Compound	Symmetry	Case	Functional	Mean atomic volume [Å³/atom]	observed
Na2VO2N	Pna21	-	r2SCAN+rVV10	14	-
K2HfS2F2	C2/m	-	r2SCAN+rVV10	21	-
Zn3HgCdSe5	Imm2	-	DFT-PBE	26	-
ZrCu2Cs2Te4	C222	-	DFT-r2SCAN	34	-
Ce2ON2	P-3m1	-	DFT-r2SCAN	15	-
RuTiCN	P3m1	-	DFT-PBEsol	11	-
WNb	Pm-3m	-	DFT-PBE	17	-
hexagonal InYO3	P6_3cm	-	DFT-r2SCAN	14	volume 13.86 Å³/atom (diffraction)
Sr2NH	R-3m	-	r2SCAN+rVV10	19	-
FeVP	F-43m	-	DFT-r2SCAN	12	-
CaSn2F6	Cmc21	-	r2SCAN+rVV10	16	CaSn2F6 (P-1): volume 16.73 Å³/atom (diffraction)
B2 ScRu	Pm-3m	-	PET-OMat-S (machine-learned potential)	17	volume 16.43 Å³/atom (diffraction)
SbAlP2	P3m1	-	rSCAN	27	-
Cu3K2S3	P-62m	-	r2SCAN+rVV10	23	-
half-Heusler CoTiSb	-	-1.2% isotropic strain within the (001) plane	WC	16	-
cubic MnRb2F6	-	-	r2SCAN+U	17	volume 16.64 Å³/atom (diffraction)